Calculated properties

r²SCAN+rVV10 predicts that Si₀.₄₅₈C₀.₁₅₃N₀.₃₈₉:H glass (28 at.% H, density 2.725 g/cm³) (remark: a learned potential made the glass) has a pressure in the simulation cell of 6.0 GPa.
DFT-r2SCAN predicts that Ge3P4 (P-43m) has an electron Fröhlich parameter αe of 0.076, a binding energy of the electron polaron of 3.0 meV, an electron polaron mass of 0.31 m_e, an αh of 0.089, a binding energy of the hole polaron of 3.5 meV and an effective mass of the hole polaron of 0.35 m_e.
Measurements on BeSe (F-43m) find a highest zone-centre phonon of 501 cm⁻¹ (film, Raman scattering). DFT-HSE06 gives B3 BeSe (+2.4% isotropic strain within the (111) plane) (remark: without LO-TO splitting) a highest Γ-point phonon frequency of 504 cm^-1.
DFT-r2SCAN gives RbIrNbO₆ (P2, No. 3) a ρ_calc of 5.63 g/cm^3, a decomposition energy (negative if stable) of 21 meV atom⁻¹ and a cohesive energy per atom of 5.30 eV atom⁻¹.
r²SCAN+SOC predicts that holes in the valence band of Tc₂P₃ (C2/m, No. 12) (remark: The undoped crystal's own electrons and holes change the coefficient by 10 μV/K or more up to 10²¹ per cm³ at 300 K, up to 10²¹ at 600 K and up to 10²¹ at 900 K, and the second set's often at heavier doping and lower temperature too. Those values hang on the overlap, and on giving electrons and holes the same relaxation time. r2SCAN can close a real gap. HSE06 gives these bands no gap) has a Seebeck coefficient S at T = 600 K and doping concentration 1e+18 cm⁻³ of 8 μV K⁻¹, a Seebeck coefficient S at T = 600 K and doping concentration 1e+19 cm⁻³ of 8 μV K⁻¹, a Seebeck coefficient S at T = 600 K and doping concentration 1e+20 cm⁻³ of 8 μV K⁻¹ and a Seebeck coefficient S at T = 600 K and doping concentration 1e+21 cm⁻³ of 8 μV K⁻¹.
DD-RSH-CAM predicts that the V(O) defect in BaPdTeO₆ (P312, No. 149) has a double donor level (2+/+) above Ev of 1.29 eV, a double donor level (2+/+) below Ec of 3.64 eV, a double acceptor level (-/2-) above Ev of 4.14 eV and a double acceptor level (-/2-) below Ec of 0.79 eV.
DFT-r2SCAN gives V₃AsTe₃ (P6₃/m, No. 176) a ratio of bulk to shear moduli (K/G) of 1.13, a speed of longitudinal sound waves of 3.97 km s⁻¹, a S-wave velocity VS of 2.53 km s⁻¹, an average speed of sound of 2.78 km s⁻¹, a Debye temp. of 285 K and a minimum lattice thermal conductivity κ_min of 0.60 W/(m·K).
DFT-r2SCAN predicts that NaCaAlF6 (P321) has a shear elastic modulus of 26.1 GPa, an elastic modulus (E) of 69.2 GPa, a lateral contraction ratio ν of 0.32, a ρ_calc of 2.92 g/cm^3, a bulk modulus of elasticity of 65.4 GPa and a universal elastic anisotropy index of 0.43.
DFT-r2SCAN gives Ti₄GaSi (P4/mcc, No. 124) a ρλ figure of merit along the worst transport axis of 21.8 ×10⁻¹⁶ Ω m².
DFT-r2SCAN predicts that K₂PO₃F (Pnma, No. 62) has a phonon free energy at 50 K of 68 meV atom⁻¹, a phonon free energy at 100 K of 64 meV atom⁻¹, a phonon free energy at 200 K of 48 meV atom⁻¹, a phonon free energy at 298 K of 25 meV atom⁻¹, a phonon free energy at 600 K of -84 meV atom⁻¹ and a phonon free energy at 1000 K of -282 meV atom⁻¹.
DFT-r2SCAN predicts that Ca₂IrCuGa (Imm2, No. 44) has a calculated band gap with SOC of 0.00 eV.
r²SCAN+rVV10 predicts that C14H19BrO4 (P21) has an energy above the convex hull of 185 meV atom⁻¹, a cohesive energy per atom of 4.61 eV atom⁻¹ and a ρ_calc of 1.70 g/cm^3.